Computed values

compound, space group, system, method, computed bandgap energy [eV], experiment
double perovskite cesium sodium indium chloride, -, -, PBE0@PBE, 5.08, "optical gap = 4.9 eV (powder, UV-vis absorption)"
PbFCl-type lanthanum sulfofluoride, -, -, DD-r2SCANH with spin-orbit coupling, 2.97, optical gap = 2.8 eV (at an unstated temperature)
Si, -, "sheet, two layers, parallel, Si over a hollow", r2SCAN+rVV10, 0.00, -
NaInO2, R-3m, +3.6% biaxial strain in the (0001) plane, AM05, 1.76, "unstrained NaInO2 (rhombohedral delafossite, R-3m): band gap = 3.9 eV (powder, diffuse reflectance spectroscopy)"